First-principles data

Formula & Space group & System & experimental value & Method & Remark & Result \\
\hline
rhombohedral BiIn2Se & R-3m, rhombohedral & in the unit cell of In2BiTe & - & HSE06 hybrid DFT & without LO-TO splitting & top zone-centre optical mode 96 1/cm \\
orthorhombic Zr3O3N2 & Cmc2_1, orthorhombic & temperature: 600 K & - & r2SCAN meta-GGA & - & median MFP of heat-carrying phonons 25 nm; median speed of heat-carrying phonons 3.5 km/s; median heat-carrier lifetime 6.2 ps \\
tetragonal AlGaAu2Ba(100) surface & I-4m2, tetragonal & d_slab = 8.9 Å & - & HSE06 hybrid DFT & - & DOS near EF (about ±0.2 eV) 0.595 states/eV per atom \\
orthorhombic TaRhSr4O8 & Cmmm, orthorhombic & lithium on the strontium site, Wyckoff position 4j (0, 0.15, 0.5) & - & r²SCAN with HSE06 band edges & further charges may be stable & ZPL of the conduction-band-to-defect transition (initial charge state 0) 2.81 eV; structural relaxation energy after a defect of charge 0 captures an electron 0.69 eV; mean phonon energy ħω for electron capture at q = 0 72 meV; lower bound on the HR factor for electron capture at charge 0 9.5; classical nonradiative multiphonon (NMP) barrier for electron capture in charge state 0 1.64 eV; PL band maximum ħω_max for radiative capture of a CBM electron in charge state 0 2.12 eV \\
trigonal Na6OTe2 & P-3m1, trigonal & - & - & HSE06 hybrid DFT & - & calculated VBM–CBM gap 2.25 eV \\
tetragonal Ga2PtSrSi & I4mm, tetragonal & - & - & PET-MAD-S 1.6 (machine-learned potential) & - & average volume per atom 19.9 Å³ per atom \\
monoclinic Ni3MnGe2 & P2_1/m, monoclinic & - & - & r2SCAN meta-GGA & - & shear modulus 38 GPa; modulus of elasticity 104 GPa \\
hexagonal Mo3N4 & P6_3/m, hexagonal & - & - & r²SCAN, with independent particles & - & film extinction coefficient at 193 nm 2.02; real part of the film's complex refractive index at 193 nm 2.28 \\
trigonal Sb2AuTe4 & P3m1, trigonal & - & - & PET-OMat-S (machine-learned potential) & doubtful: it includes the strain energy of another functional's geometry & ΔHf 0.06 eV atom⁻¹ \\
tetragonal Cr2CuO4 & I4_1/amd, tetragonal & - & - & r²SCAN+U & - & 11 component of the elastic stiffness tensor in Voigt notation 344 GPa; 12 component of the elastic stiffness tensor in Voigt notation 152 GPa; 13 component of the elastic stiffness tensor in Voigt notation 139 GPa; 33 component of the elastic stiffness tensor in Voigt notation 209 GPa; 44 component of the elastic stiffness tensor in Voigt notation 89.4 GPa; 66 component of the elastic stiffness tensor in Voigt notation 88.8 GPa \\
monoclinic MnZn2Br8 & C2/m, monoclinic & - & - & r²SCAN+U+rVV10 & - & hole mass along the b-axis 0.97 m_e; hole effective mass at 9° from the c* axis 1.7 m_e; effective hole mass along a direction 9° from the a axis 4.4 m_e \\
monoclinic In4La2Ba6O15 & Cc, monoclinic & - & - & r2SCAN meta-GGA & - & average volume per atom 17.5 Å³ per atom \\
hexagonal SrAs & P-62m, hexagonal & - & - & r²SCAN+rVV10 & - & shear modulus 27.2 GPa; modulus of elasticity 67.8 GPa; Poisson coefficient 0.25; ρ_calc 4.42 g cm⁻³; bulk modulus −V(∂P/∂V) 44.7 GPa; universal anisotropy index A^U 0.07 \\
GeSe & Cmcm & - & GeSe (Pnma): volume 22.91 Å³/atom (diffraction) & r²SCAN+D4 & - & average volume per atom 26.6 Å³ per atom \\
ScFe6Ga6 & Immm & double counting: fixed, bands: r2scan, kelvin: 600 & - & r²SCAN+DMFT at 600 K with a fixed double counting & - & smaller of the magnetic-ion shares of the valence and conduction band edge states in DMFT, taken as 0 when no gap exists or a wide band sets it 0.00 % \\
monoclinic BiCdI & P2_1/m, monoclinic & - & - & rVV10 & - & mean bond length between the Bi site and its 4 nearest neighbours 3.277 Å \\
ZrSnGe2O8 & Imm2 & - & - & r2SCAN meta-GGA & - & wavenumber of the lowest-lying optical phonon at the Brillouin zone centre (negative if imaginary) 44.81 1/cm \\
CH3CoNa3O7P2 & P21/m & - & - & HSE06 hybrid DFT & - & calculated direct band gap 4.70 eV \\
orthorhombic Zn5Ba(100) surface & Cmcm, orthorhombic & outermost layer Zn, subsurface Zn and Zn & - & r2SCAN meta-GGA & - & E_vac − EF 4.26 eV \\
CdIn4P4S & R3m & - & - & r²SCAN+rVV10 & - & pressure coefficient dω/dp of the highest optical phonon 5.7 cm-1/GPa; Grüneisen constant of the highest-frequency vibration 1.17; lowest mode Grüneisen parameter γi, excluding modes below 50 cm-1 -1.5; bulk modulus (K) 69 GPa \\
GaSnMoO6 & P42nm & at 300 K & - & r²SCAN+U & - & 50% quantile of the κL-weighted phonon frequency distribution 84 1/cm; 90% quantile of the κL-weighted phonon frequency distribution 220 1/cm \\
tetragonal WMgCa2O6 & I4/m, tetragonal & - & - & r2SCAN meta-GGA & - & electron eff. mass (ab plane) 2.2 m_e; me*[001] 1.0 m_e \\
LaZnSbO & P4/nmm & N on O's site & - & r²SCAN with HSE06 band edges & - & (0/-) level relative to the valence band maximum 0.01 eV; (0/-) level's depth below the conduction band minimum 0.57 eV \\
calcite-type GaBO3 & - & - & - & r2SCAN meta-GGA & - & ΔHf -2.34 eV atom⁻¹ \\